DFT results

Compound	Space group	Method	Result	measured
GeSi2As4	I-42m, tetragonal	r2SCAN	mean phonon frequency (Ge) 186 cm-1; mean phonon frequency (Si) 322 cm-1; mean phonon frequency (As) 164 cm-1	-
Rb2LiPO4	Cmc2_1, orthorhombic	r2SCAN	mean phonon frequency (Rb) 86 cm-1; mean phonon frequency (Li) 454 cm-1; mean phonon frequency (P) 629 cm-1; mean phonon frequency (O) 466 cm-1	-
RbReO4	I4_1/a, tetragonal	r2SCAN	mean phonon frequency (Rb) 81 cm-1; mean phonon frequency (Re) 188 cm-1; mean phonon frequency (O) 453 cm-1	-
La3MnAlSe7	P63	r2SCAN+rVV10	mean phonon frequency (La) 102 cm-1; mean phonon frequency (Mn) 134 cm-1; mean phonon frequency (Al) 320 cm-1; mean phonon frequency (Se) 136 cm-1	-
Sr2MgBi2	Cmc2_1, orthorhombic	r2SCAN+rVV10	mean phonon frequency (Sr) 100 cm-1; mean phonon frequency (Mg) 203 cm-1; mean phonon frequency (Bi) 71 cm-1	-
Hg2BeTe3	Cmc2_1, orthorhombic	r2SCAN+rVV10	mean phonon frequency (Hg) 60 cm-1; mean phonon frequency (Be) 415 cm-1; mean phonon frequency (Te) 113 cm-1	-
Mg3FeO4	P2_1/m, monoclinic	r2SCAN+U	mean phonon frequency (Mg) 345 cm-1; mean phonon frequency (Fe) 208 cm-1; mean phonon frequency (O) 428 cm-1	-
YAsS3	Ama2, orthorhombic	r2SCAN+rVV10	mean phonon frequency (Y) 144 cm-1; mean phonon frequency (As) 168 cm-1; mean phonon frequency (S) 222 cm-1	-
Ba2ScIrO6	Fm-3m, cubic	r2SCAN	mean phonon frequency (Ba) 109 cm-1; mean phonon frequency (Sc) 259 cm-1; mean phonon frequency (Ir) 202 cm-1; mean phonon frequency (O) 386 cm-1	-
eta-carbide Nb3Cr3C	-	r2SCAN	mean phonon frequency (Nb) 195 cm-1; mean phonon frequency (Cr) 236 cm-1; mean phonon frequency (C) 610 cm-1	-
Sb2AsSe2	C2/m, monoclinic	r2SCAN+rVV10	mean phonon frequency (Sb) 103 cm-1; mean phonon frequency (As) 156 cm-1; mean phonon frequency (Se) 130 cm-1	-
Mg(NO3)2·2H2O	P21/c	r2SCAN+rVV10	mean phonon frequency (Mg) 318 cm-1; mean phonon frequency (N) 953 cm-1; mean phonon frequency (H) 1678 cm-1; mean phonon frequency (O) 475 cm-1	-
CoN2F2	P-3m1, trigonal	r2SCAN+rVV10	mean phonon frequency (Co) 206 cm-1; mean phonon frequency (N) 495 cm-1; mean phonon frequency (F) 303 cm-1	-
SrFe2(SeO3)4	P2/m, monoclinic	r2SCAN+U	mean phonon frequency (Sr) 114 cm-1; mean phonon frequency (Fe) 242 cm-1; mean phonon frequency (Se) 258 cm-1; mean phonon frequency (O) 424 cm-1	-
NbAs	I4_1md, tetragonal	r2SCAN	mean phonon frequency 205 cm-1; Debye temperature of the mean phonon frequency 393 K; widest phonon gap 0 cm-1; zero point energy 38.1 meV/atom; isochoric specific heat at 298 K 0.273 J/(g K)	Debye temperature 450 K (Weyl semimetal phase, single crystal, calorimetric, thermal relaxation calorimetry)
antifluorite K2Se	-	r2SCAN+rVV10	mean phonon frequency (K) 111 cm-1; mean phonon frequency (Se) 96 cm-1	-